Q: What does HSE06 give for AgCd2GaTe4 (I-4)?
A: The calculated band gap is 1.18 eV.

Q: What does HSE06 give for Ba₃Pt₃F₁₆ (barium platinum fluoride) (#2)?
A: The calculated band gap is 3.17 eV.

Q: What does HSE06 give for Ruddlesden-Popper strontium orthotitanate (#139)?
A: The calculated band gap is 3.49 eV.
When it is measured, the band gap is 3.46 eV (K2MgF4-type layered perovskite, powder, diffuse reflectance spectroscopy).

Q: What does PBE give for Li2O (Fm-3m) (+2% biaxial strain in the (001) plane)?
A: The calculated band gap is 4.60 eV.
Experiment gives unstrained Li2O (Fm-3m) a band gap of 8.0 eV.

Q: What does r²SCAN give for dimolybdenum nitride (Mo₂N) (#136)?
A: The calculated band gap is 0.00 eV.
When Mo2N (phase not stated) is measured, the band gap is 0 eV (a metal, no gap).

Task: estimate the PBE result for a (100)-oriented surface of gallium phosphate (GaPO₄) (#82) (4.9 Å thin film).
Answer: calculated band gap 3.09 eV
Experiment gives bulk GaPO4 (P3121) a band gap of 7.1 eV.

Task: estimate the HSE06 result for cesium zirconate (Cs₂ZrO₃) (#63).
Answer: calculated band gap 5.42 eV

Q: What does HSE06 give for Hg₂PdF₄ (mercury palladium fluoride) (#71)?
A: The calculated band gap is 2.91 eV.